orthorhombic CS₂ [Cmce] (P = 1.5 GPa) was studied in HSE06+D3, where its calculated Eg^dir equals 3.722 eV.

Within HSE06+D3(BJ), trigonal HfTiSe₂Te₂ [P3̄m1] (remark: doubtful) is found to have a density of states within about 0.2 eV of the Fermi energy of 0.281 states/eV per atom.

monoclinic Al₂O₃ [C2/c] was studied in r2SCAN shifted to the HSE06 gap, where its 589 nm refractive index for polarization 31° off the c-axis equals 1.69, its RI at 589 nm (along b) equals 1.70 and its refractive index at 589 nm in a direction 49° from the a axis equals 1.70. Experiment gives Al2O3 (phase not stated) a refractive index of 1.768 (at 589 nm, in the basal plane, hexagonal).

Within r2SCAN, grossite (CaAl₄O₇) is found to have a Raman shift Δν̃ of the most intense peak of 413 1/cm, a percent area of the most intense Raman band of 21, a Raman scattering efficiency of the most intense mode of 10 ×10⁻⁹ per cm per sr, a differential Raman cross section per unit volume summed over all lines of 49 ×10⁻⁹ per cm per sr and an average electronic permittivity εel of 2.68.

orthorhombic VOF [Pnma] was studied in r2SCAN+U, where its V–O nearest-neighbor distance equals 1.99 Å and its V–F nearest-neighbor distance equals 2.12 Å.

MgSnAsP [I212121] was studied in r2SCAN+rVV10, where its net magnetization equals 0.00 μB per atom.

Within r2SCAN, trigonal Ra₃Ga₃NbSi₂O₁₄ [P321] is found to have a volume of 14.8 Å³ per atom.

monoclinic YRh₂In₂ [P2₁/m] was studied in r2SCAN, where its 4d-projected electron count per Y site in the occupied bands equals 1.9, its band center ε_4d − EF of occupied Y states equals -2.58 eV, its 4d-projected electron count per Rh site in the occupied bands equals 8.5, its band center ε_4d − EF of occupied Rh states equals -2.15 eV, its 5s-projected electron count per In site in the occupied bands equals 1.1 and its band center ε_5s − EF of occupied In states equals -6.08 eV.

A V(Ga) center in alpha-GaGeTe was studied in r2SCAN+rVV10 with HSE06 band edges (remark: further charges may be stable), where its no. of unpaired e⁻ (charge -1) equals 0.00, its no. of unpaired e⁻ (charge -2) equals 1 and its no. of unpaired e⁻ (charge -3) equals 0.00.

Hole-type charge carriers in triclinic Li₂UMo₂O₁₀ [P1̄] was studied in HSE06 with spin–orbit coupling (remark: The holes are so heavy that they may hop rather than move in bands, which the calculation assumes), where its thermopower at 300 K for a doping level of 1e+18 cm⁻³ equals 792 μV K⁻¹, its thermopower at 300 K for a doping level of 1e+19 cm⁻³ equals 593 μV K⁻¹, its thermopower at 300 K for a doping level of 1e+20 cm⁻³ equals 394 μV K⁻¹ and its thermopower at 300 K for a doping level of 1e+21 cm⁻³ equals 188 μV K⁻¹.

Within HSE06 with spin–orbit coupling, electrons in Ba3ZnTa2O9 [P-3m1] is found to have a maximum PF/τ at 300 K with a Seebeck coefficient of at least 100 μV/K in magnitude of 4.5 ×10¹⁰ W/(m K² s).

triclinic MnTaO₄ [P1̄] (at T = 300 K) was studied in r2SCAN+U, where its 50% quantile of the κL-weighted phonon frequency distribution equals 67 1/cm and its 90% quantile of the κL-weighted phonon frequency distribution equals 267 1/cm.

monoclinic BiCuO₂ [P2₁/m] (at T = 600 K) was studied in r2SCAN+rVV10, where its 50% quantile of the κL-weighted phonon frequency distribution equals 37 1/cm and its 90% quantile of the κL-weighted phonon frequency distribution equals 140 1/cm.

A film with its surfaces parallel to the (101̄1) planes of V₇Co₆ (t ≈ 8 Å, outermost Co atoms replaced with Ni) was studied in PBEsol (remark: doubtful: the cells may differ in a second way, such as a distortion that only some of them made, so their differences needn't come from the stated change), where its WF equals 4.32 eV.

Within HSE06, Ge on Si's site next to interstitial O in α-quartz SiO2 [P3221] is found to have a total magnetic moment in charge state +2 of 2 μB, a total magnetic moment in charge state +1 of 1 μB and a total magnetic moment in charge state 0 of 0 μB.

glaserite-type K₃LuV₂O₈ was studied in r2SCAN, where its ε(0) equals 13.6.

triclinic Sb₃AsI₁₂Br₈Cl₂₄ [P1̄] was studied in r2SCAN, where its high-frequency dielectric constant ε∞ (r2SCAN) equals 4.85.

Within r2SCAN+rVV10, C16H38N4O4 [P-1] is found to have an electron effective mass along a direction 3° from [100] of 1.2 m_e, a me* at 23° from the (010) plane normal of 8.3 m_e and an effective electron mass at 3° to the [011̄] direction of 13 m_e.

Within HSE06, rhombohedral ZnCN₂ [R3̄m] is found to have a volume of 10.8 Å³ per atom. Measurements on ZnCN2 (I-42d) find a volume of 13.16 Å³/atom (293 K, diffraction).

Within r2SCAN, tetragonal AgAuIn [I4mm] is found to have a Fermi-level DOS projected onto Ag 4d orbitals (per eV per Ag atom) of 0.050, a Fermi-level DOS projected onto Au 5d orbitals (per eV per Au atom) of 0.070, a Fermi-level DOS projected onto In 5s orbitals (per eV per In atom) of 0.14 and a Fermi-level DOS projected onto In 5p orbitals (per eV per In atom) of 0.36.

triclinic C₁₂H₁₈Cl₃NO₂Si₂Ti [P1̄] was studied in r2SCAN+rVV10, where its valence-band hole effective mass at an angle of 4° to c equals 13 m_e and its effective mass of holes at an angle of 10° to [110] equals 31 m_e.

Within r2SCAN, at 300 K with vibrations, orthorhombic ZrTiN [Pmmn] is found to have a phonon-corrected volume V at 300 K from the r2SCAN meta-GGA of 14.57 Å³ per atom.

Within r2SCAN, monoclinic K₂NaLiPbO₄ [Cm] is found to have a ΔHf of -1.48 eV atom⁻¹.

Within DD-r2SCANH, rhombohedral ScBiAl₂O₆ [R3] is found to have a calculated VBM–CBM gap of 4.86 eV.

Within r2SCAN, rhombohedral Nb₂Ru₃Ge₂ [R3m] (at T = 300 K) is found to have a lattice thermal conductivity along the a axis within a single 100 nm grain of 9.5 W/(m·K), a lattice thermal conductivity along the b axis within a single 100 nm grain of 9.5 W/(m·K) and a grain-interior phonon thermal conductivity parallel to c at 100 nm grain size of 7.6 W/(m·K).

Within r2SCAN, tetragonal La₂AuGaAl₆ [P4mm] is found to have an absorptive part of the interband relative permittivity at 3 eV of 20 and an absorptive part of the interband relative permittivity at 5 eV of 7.2.

Within r2SCAN+rVV10, trigonal Sr₂AgAuBi₂ [P3m1] is found to have a resistivity–mean free path product along the worst axis of 919 ×10⁻¹⁶ Ω m².

tetragonal ZrMnRh₂ [P4/mmm] was studied in r2SCAN, where its mean energy for a set of vacant lattice sites equals 1.87 eV.

Within r2SCAN, orthorhombic Pd₄Ag₃Hg [Pmmm] is found to have a calculated density of 12.02 g/cm^3, an E_compound − E_competing phases of 15 meV/atom, an energy of cohesion of 3.30 eV atom⁻¹ and an electronic DOS g(EF) of 0.30 per eV per atom.

Within AM05, AlB2-type TiB₂ is found to have an elastic stiffness coefficient c33 of 475 GPa, an elastic stiffness coefficient c44 of 282 GPa and an elastic stiffness coefficient c66 of 305 GPa. In experiments on TiB2 (P6/mmm), the C33 is 432 GPa (single crystal, dynamic resonance), the C44 is 260 GPa (single crystal, dynamic resonance) and the C66 is 299 GPa (single crystal, 300 K, rectangular parallelepiped resonance).

Within PBEsol+U+SOC, normal spinel Zn₂SnO₄ is found to have a lowest zone-center optical phonon frequency (negative if imaginary) of 108.3 1/cm.

monoclinic Cs₄(HSeO₄)₂(H₃AsO₄)(SeO₄) [P2₁] was studied in r2SCAN shifted to the HSE06 gap, where its refractive index in the long-wavelength limit equals 1.60, its ε∞ equals 2.56, its index of refraction n for 589 nm light equals 1.61, its Δn(λ → ∞) equals 0.031, its refractive-index anisotropy at 589 nm equals 0.033 and its Abbe number equals 59.